With HSE06@PBE, we obtain for A-La2O3 a theoretical band-gap energy of 5.69 eV. In experiments on La2O3 (P-3m1), the band gap is 5.5 eV (optical edge).
With r2SCAN+rVV10, we obtain for NbIr3 [Pm-3m] (on the lattice of HfIr3) a density of states within about 0.2 eV of the Fermi energy of 0.358 states/eV per atom and a mean carrier speed at the Fermi energy of 6.281 10⁵ m/s.
Calculations on Hf2CN [C2/m] (C2/m order) with revTPSS yield a density of states within about 0.4 eV of the Fermi energy of 0.205 states/eV per atom.
Calculations on Ta9B3As5Te2 [#156] with r2SCAN+rVV10 yield an exfoliation energy normalised by in-plane area of 26.6 meV Å⁻².
With r2SCAN+rVV10, we obtain for SnS [R3m] a ΔEf of -0.43 eV per atom. In experiments on SnS (Pnma), the formation enthalpy is -105 kJ/mol.
Calculations on TaWCo6 [P-6m2] with DFT-PBEsol yield a lowest zone-center optical phonon frequency (negative if imaginary) of 109.2 cm⁻¹, a phonon resistivity ρph perpendicular to c at room temperature of 17.85 uOhm cm, a ρc (phonon-limited, 300 K) of 10.99 uOhm cm, an EPC constant λ of 0.212 and an electron mean free path λ (300 K) of 8.422 nm.
With PET-OMat-S (machine-learned potential), we obtain for KBiHf2O6 [#25] (+3% [100] uniaxial strain) a total energy per atom referenced to zero strain of 7.989 meV/atom and a longitudinal stress in uniaxial tension (+) or compression (−) of 5.795 GPa.
Calculations on KInSe2 [#140] with DFT-HSE06 yield a theoretical band-gap energy of 2.67 eV. As measured, KInSe2 (C2/c) has a band gap of 2.71 eV (film, UV/visible spectroscopy).
Calculations on Rb2NiMn2O6 [C2/m] with DFT-r2SCAN yield a cell volume per atom of 13.2 Å³/atom.
Calculations on ScAl2N3 [#119] with DFT-PBEsol yield a CBM effective mass of 0.45 m0.
Calculations on an indium-for-cadmium substitution in CdZn3Se4 [#215] with the study of a defect (r2SCAN, against HSE06's band edges) yield a defect formation energy at mid-gap under the most favorable growth conditions of -0.25 eV.
With DFT-r2SCAN, we obtain for Heusler ErPd2Sn (remark: 4f moments left out) a magnetic moment per atom of 0.00 μB/atom.
Calculations on AuIBr2Cl2 [#2] with DFT-HSE06 yield a theoretical band-gap energy of 1.27 eV.
With DFT-r2SCAN, we obtain for CuFe2Cr3S8 [#160] a theoretical band-gap energy of 0.37 eV.
With r2SCAN+rVV10, we obtain for Hg2As2O3 [I213] a cell volume per atom of 21.2 Å³/atom.
Calculations on AuAg2Pd [P-6m2] (on the lattice of AuAg2In) with AM05 yield a theoretical band-gap energy of 0.00 eV.